Computed values

Within r2SCAN+rVV10, Br4CaZn (No. 88) is found to have a V/N of 27.5 Å³ per atom.
Within r2SCAN+U, Cs3Co2O5 (Pm) is found to have a calculated minimum direct energy gap of 1.78 eV.
Within PET-OMat-S (machine-learned potential), AgZr2 (No. 139) is found to have a lowest optical-branch frequency at the BZ center (negative for an imaginary mode) of 111.1 cm^-1.
As2CaNi2 (No. 139) was studied in r2SCAN, where its lowest optical phonon frequency ω_opt(Γ) equals 34 cm^-1 and its ω_max(Γ) without LO-TO splitting equals 241 cm^-1.
F6KPd (No. 148) was studied in r2SCAN, where its energy required to liberate one F2 molecule equals 0.73 eV per molecule and its first-step weight loss due to F2 release equals 7.3 %.
F4O2PSb (No. 5) was studied in r2SCAN+D4, where its density equals 3.61 g/cm3 and its ΔE vs. competing phases equals -13 meV per atom.
Within PBEsol, AsMgNa (No. 129) is found to have a Hill shear modulus of 21.19 GPa, an E_VRH of 52.98 GPa, a c11 of 78.84 GPa, a c12 of 6.73 GPa, a c13 of 20.12 GPa and a c33 of 66.49 GPa.
A sheet of Ge2P2Te (No. 164) (2-layer) was studied in r2SCAN+D3(BJ), where its vacuum work function equals 5.20 eV.
Within SevenNet-0 (machine-learned potential), CrCuFe2Ti4 (No. 160) is found to have a Hill shear modulus of 14.56 GPa, an E_VRH of 42.36 GPa, a c11 of 203.1 GPa, a c12 of 154.6 GPa, a c13 of 149.2 GPa and a c33 of 148.8 GPa.
InB3N4 (P-43m) (+0.75% biaxial strain in the (001) plane) was studied in PBEsol+D3, where its calculated band-gap energy equals 3.24 eV.
PbSb2O6-type O6Sb2Sr was studied in SevenNet-l3i5 (machine-learned potential), where its V/N equals 15.0 Å³ per atom. As measured, O6Sb2Sr (P-31m) has a volume of 14.35 Å³/atom (294 K, diffraction).
Within GFN1-xTB (tight binding), NiSi2 (Fm-3m) (-0.8% uniaxial strain along [001]) is found to have an energy relative to the unstrained structure of -0.021 meV per atom and a uniaxial normal stress (compression negative) of -0.002 GPa.
Cd2O4Pb (No. 55) was studied in r2SCAN, where its density equals 8.78 g/cm3, its ΔE vs. competing phases equals -14 meV per atom and its energy of cohesion equals 3.51 eV per atom.
Within PBEsol, AlB2-type B2Sc is found to have a lowest optical-branch frequency at the BZ center (negative for an imaginary mode) of 427.6 cm^-1, a phonon-limited basal-plane resistivity at 300 K of 7.455 uOhm cm, a phonon contribution to the c-axis resistivity at 300 K of 8.711 uOhm cm, an EPC constant λ of 0.303 and an electronic MFP λe (T = 300 K) of 13.82 nm. As measured, it has a resistivity of 55 μΩ cm.
Within r2SCAN, CsZr(OH)5 (Cm) is found to have a V/N of 11.4 Å³ per atom.
Within PBEsol, Tl2PBr (P4/mmm) is found to have a formation enthalpy of -0.04 eV per atom.
C3Ta2Ti (No. 164) (fixed ZrTa2C3 cell) was studied in PBEsol, where its mean nearest-neighbour (NN) spacing equals 2.249 angstrom and its avg. NN distance at the Ti site (6 neighbors) equals 2.249 angstrom.
Within r2SCAN, CuScSe2 (P3m1) is found to have a formation enthalpy of -1.28 eV per atom.
Within r2SCAN, F6HgSi (No. 148) is found to have an optical permittivity ε_opt of 2.38, a lowest optical phonon frequency ω_opt(Γ) of 112 cm^-1 and a highest zone-centre vibrational frequency including the LO shift of 829 cm^-1.
Within r2SCAN, B4Mn3NiZn (No. 44) is found to have a largest site-resolved magnetic moment of 2.69 Bohr magnetons, a net magnetization of 1.08 T, a magnitude of the spin polarization at the Fermi level of 17 % and a lowest energy among non-FM spin configurations, referenced to FM of 2 meV per magnetic atom.
Within r2SCAN, CsBa3Ge4 (Pmm2) is found to have a largest site-resolved magnetic moment of 0.05 Bohr magnetons, a net magnetization of 0.01 T and a magnitude of the spin polarization at the Fermi level of 1 %.
GaP (dopant: Mg, doping level: 1×10¹³/cm³, strain: +0.45%) was studied in effective-mass theory with HSE06 parameters and dopant level, in ionisation statistics, where its freeze-out temperature equals 51.2 K.
Within r2SCAN+rVV10, Bi2O3 (No. 227) is found to have a formation enthalpy of -1.30 eV per atom. Experiment gives Bi2O3 (monoclinic, P21/c) a formation enthalpy of -574 kJ/mol (298 K).
AlCsO2 (No. 227) was studied in r2SCAN, where its density equals 4.74 g/cm3.
Within r2SCAN+rVV10, CsNa2As (Fm-3m) is found to have a density of 3.76 g/cm3 and an energy of cohesion of 1.96 eV per atom.
Within r2SCAN+U+rVV10, infinite-layer FeO2Sr (No. 123) is found to have a largest site-resolved magnetic moment of 3.37 Bohr magnetons, a net magnetization of 0.00 T and a lowest energy among non-FM spin configurations, referenced to FM of -132 meV per magnetic atom. In experiments on FeO2Sr (P4/mmm), the ordered moment is 3.6 μB (for Fe, at 10 K, by neutron diffraction, on a powder).
Within r2SCAN+U, Ag3F6Ni (No. 51) is found to have a largest site-resolved magnetic moment of 1.72 Bohr magnetons, a net magnetization of 0.00 T and a lowest energy among non-FM spin configurations, referenced to FM of -74 meV per magnetic atom.
AgAlCo2 (No. 123) was studied in PBE, where its V/N equals 13.3 Å³ per atom.
Within r2SCANh, ScZnInO4 (R3m) (+2% biaxial strain in the (0001) plane) is found to have a calculated band-gap energy of 3.11 eV.
HfO6Pb2Sn (No. 146) was studied in r2SCAN, where its formation enthalpy equals -2.19 eV per atom.
GaN ((0001)-plane biaxial strain: -2.25%) was studied in HSE06@PBE, where its calculated band-gap energy equals 3.33 eV. Measurements on unstrained GaN (2H, P63mc) find a band gap of 3.39 eV (300 K).
delafossite CuNdO2 (compare: mixture) was studied in RPBE (remark: 4f levels left out), where its RPBE band gap equals 2.44 eV. Experimentally, it has an optical gap of 3.14 eV (powder).